Simulation summary

Crystal, Space group, Theory, Result, experiment
AgGa3Al, Pmma, r2SCAN meta-GGA, reflectance at 450 nm 80 %; reflectance at 550 nm 79 %; reflectance at 633 nm 80 %; reflectance at 650 nm 80 %, -
magnesium chromate(VI), C2/m, r2SCAN meta-GGA, mean atomic volume 12 Å³/atom, volume = 12.47 Å³/atom (diffraction)
Ba6Ga5O, R-3c, r2SCAN meta-GGA, average on-site force constant of Ba 50 N/m; average on-site force constant of Ga 60 N/m; average on-site force constant of O 42 N/m, -
Rb3La2PuSe6, C2/m, r²SCAN+rVV10, local magnetic moment on Pu 4.84 Bohr magnetons, -